DFT results

compound; symmetry; functional; volume [Å³/atom]; observed
trigonal Ga3 N1 P1 Sb1; P3m1; PET-MAD-S 1.6 (machine-learned potential); 19.7; -
monoclinic Bi4 Pb7 Se13; C2/m; LDA; 27.7; volume 28.80 Å³/atom (300 K, diffraction)